With r2SCAN+U shifted to the HSE06 gap, we obtain for monoclinic Ba$_4$ScU$_3$O$_{12}$ [C2/m] a long-wavelength refractive index of 2.11, an ε$_∞$ of 4.44, a 589 nm refractive index of 2.40, a static electronic birefringence of 0.047 and a direct optical absorption onset E$_{onset}$ at 1 μm⁻¹ of 2.02 eV.
With r²SCAN, we obtain for cubic LaRuGa$_3$ [Pm$\bar{3}$m] a zz component of the La electric-field-gradient tensor in its principal axis system of 0.00 ×10²¹ V/m², a zz component of the Ru electric-field-gradient tensor in its principal axis system of 0.00 ×10²¹ V/m², a zz component of the Ga electric-field-gradient tensor in its principal axis system of -17.9 ×10²¹ V/m², a quadrupole asymmetry parameter for gallium of 0.00, a magnitude of C$_Q$(Ga) of 73.9 MHz and a max. NQR freq. (Ga) of 37.0 MHz.
Calculations on tetragonal ZrRuPtIn [I$\bar{4}$m2] with r²SCAN yield an average volume of zirconium atoms by Bader partitioning of 12.6 Å^3, an average volume of ruthenium atoms by Bader partitioning of 19.1 Å^3, an average volume of platinum atoms by Bader partitioning of 21.7 Å^3 and an average volume of indium atoms by Bader partitioning of 15.6 Å^3.
With r²SCAN, we obtain for monoclinic CoRhAs$_2$ [P2$_1$/m] a compression modulus of 163 GPa.
With r²SCAN, we obtain for monoclinic LaCF [C2/m] a width of the energy range where the principal components of Re ε differ in sign of 2.03 eV and an average interband contribution to Im(ε) in the 800–2500 nm range of 2.3.
Calculations on monoclinic C$_{10}$H$_9$NO$_2$ [P2$_1$] with BEEF-vdW yield an atomic volume of 10.5 Å3/atom. Experimentally, it has a volume of 9.85 Å³/atom (294 K, diffraction).
Calculations on Ba3CaP2Br2 [Cm] with r2SCAN+rVV10 yield a nearest-neighbour Ca–P distance of 2.89 Å, a nearest-neighbour Ba–P distance of 3.12 Å, a nearest-neighbour Ba–Br distance of 3.38 Å and a nearest-neighbour Ca–Br distance of 3.38 Å.
With r²SCAN, we obtain for rhombohedral YMgAu$_4$Ga$_2$ [R$\bar{3}$m] a real part of the dielectric function at 633 nm of -15 and an imaginary part of the relative permittivity at 633 nm of 12.
With r2SCAN+rVV10, we obtain for C8H10MnN4O6 [P21/c] a N 2p electron count per atom (filled states) of 3.2, a DOS-weighted average of E − E$_{VBM}$ over occupied N 2p states of -6.30 eV, a H 1s electron count per atom (filled states) of 0.5 and a DOS-weighted average of E − E$_{VBM}$ over occupied H 1s states of -8.39 eV.
With r²SCAN, we obtain for tetragonal Hf$_4$Fe$_3$Al$_{16}$ [P4/mmm] a 5d-projected local density of states at the Fermi level per eV per hafnium atom of 0.43, a 3d-projected local density of states at the Fermi level per eV per iron atom of 0.82 and a 3p-projected local density of states at the Fermi level per eV per aluminum atom of 0.13.
With r²SCAN, we obtain for the (001) surface plane of triclinic LaAg(SeO$_4$)$_2$ [P$\bar{1}$] (top layer O, then O and O, from the bulk band edges) a conduction band minimum below the vacuum level of 4.40 eV.
Calculations on the (01-1) surface of C4H20MnN4O18V6 [P-1] (ending in H (out of O2H2) over half a plane of H, COH (out of C2OH2), half a plane of H, 2 N, CH (out of C2OH2), half a plane of H, VO2, H, O2H (out of O2H2) and O) with r2SCAN+U+rVV10 yield a theoretical surface gap of 1.75 eV.
With r2SCAN+U, we obtain for triclinic MgV$_4$O$_{10}$ [P$\bar{1}$] an elastic stiffness C45 of -0.5 GPa, an elastic stiffness C46 of -4.9 GPa and an elastic stiffness C56 of 6.5 GPa.
With r²SCAN, we obtain for orthorhombic Hf$_4$FeN$_2$ [Cmcm] a Fermi-level DOS including spin-orbit effects of 0.38 per eV per atom and a cohesive energy with SOC of 6.65 eV atom⁻¹.
Calculations on tetragonal Ta$_2$WB$_2$ [P4/mbm] with r²SCAN yield a Fermi-level DOS including spin-orbit effects of 0.16 per eV per atom and a cohesive energy with SOC of 7.74 eV atom⁻¹.
With r2SCAN+rVV10, we obtain for monoclinic IrPdSb$_6$ [C2/m] a free-carrier plasma frequency of 2.26 eV, a Fermi-surface rms average of v$_F$ of 3.38 ×10⁵ m/s, a product of resistivity and mean free path of 35.6 ×10⁻¹⁶ Ω m², a minimum unscreened plasma frequency of 2.08 eV, a maximum plasma frequency of 2.41 eV and a best-axis ρλ of 32.5 ×10⁻¹⁶ Ω m².
Calculations on monoclinic CaVO(AsO$_4$) [P2$_1$] with r2SCAN shifted to the HSE06 gap yield a c-axis refractive index at 589 nm of 1.85, a refractive index along the b axis at 589 nm of 1.89 and a refractive index along the a axis at 589 nm of 4.25.
With r²SCAN, we obtain for rhombohedral MgB [R$\bar{3}$m] an ε$_2$^inter(0.5 eV) of 21, an ε$_2$^inter(0.75 eV) of 28, an ε$_2$^inter(1 eV) of 43, an ε$_2$^inter(1.25 eV) of 39, an ε$_2$^inter(1.5 eV) of 16 and an ε$_2$^inter(2 eV) of 6.6.
Calculations on hexagonal KLiBeF$_4$ [P6$_3$] with r2SCAN shifted to the HSE06 gap yield a long-wavelength refractive index of 1.33, an ε$_∞$ of 1.78, a 589 nm refractive index of 1.34, a static electronic birefringence of 0.002, a refractive-index anisotropy at 589 nm of 0.002 and a constringence of 130.
With r²SCAN, we obtain for orthorhombic YCoIn$_2$ [Cmcm] a resistivity × MFP, worst axis of 40.4 ×10⁻¹⁶ Ω m².
Calculations on SrGeTeO6 [P312] (temperature: 300) with r²SCAN yield a κ$_L$ along the highest-κ direction at 300 K (r2SCAN, BTE) of 12.54 W/m·K, an isotopically pure average lattice thermal conductivity at 300 K (r2SCAN, BTE) of 10.48 W/m·K, a four-phonon scattering rate of heat-carrying phonons normalized to their total rate at 300 K (Boltzmann equation, r2SCAN functional) of 5.0 %, a Λ at κ$_{cum}$/κ$_L$ = 0.5 (r2SCAN phonon BTE, 300 K) of 35.9 nm, a lattice thermal conductivity along the a axis at 300 K from the Boltzmann transport equation with r2SCAN of 12.54 W/m·K and a r2SCAN lattice thermal conductivity κ$_L$ in the b direction at 300 K from the phonon Boltzmann equation of 12.54 W/m·K.
Calculations on triclinic Cd$_3$InCr$_8$AsSe$_3$S$_{12}$ [P1] with r²SCAN yield a crystal density of 4.60 g/cm^3, an energy above the lowest-energy combination of other phases of 24 meV per atom and a cohesive energy of 3.75 eV atom⁻¹.
With HSE, we obtain for a $\mathrm{Vac_{H}}$ center in triclinic C$_9$H$_{21}$P [P$\bar{1}$] (2i site at (0.21, 0.45, 0.49)) a trap level E$_t$ − E$_v$ (0/+) of 0.82 eV, a trap depth E$_c$ − E$_t$ (0/+) of 4.80 eV, a trap level E$_t$ − E$_v$ (−/0) of 3.95 eV and a trap depth E$_c$ − E$_t$ (−/0) of 1.67 eV.
With r²SCAN, we obtain for orthorhombic PtAgAu$_2$ [Cmmm] an unscreened free-carrier plasma energy ħω_p of 6.49 eV, a lowest bare plasma energy over all polarisations of 6.02 eV, a lowest volume plasmon energy E$_p$ of 22.16 eV, a −ε$_1$/ε$_2$ at 633 nm of 0.52, a solar absorptance α$_s$ (opaque) of 32 % and a light transmittance τ$_v$ of a 10 nm layer of 28 %.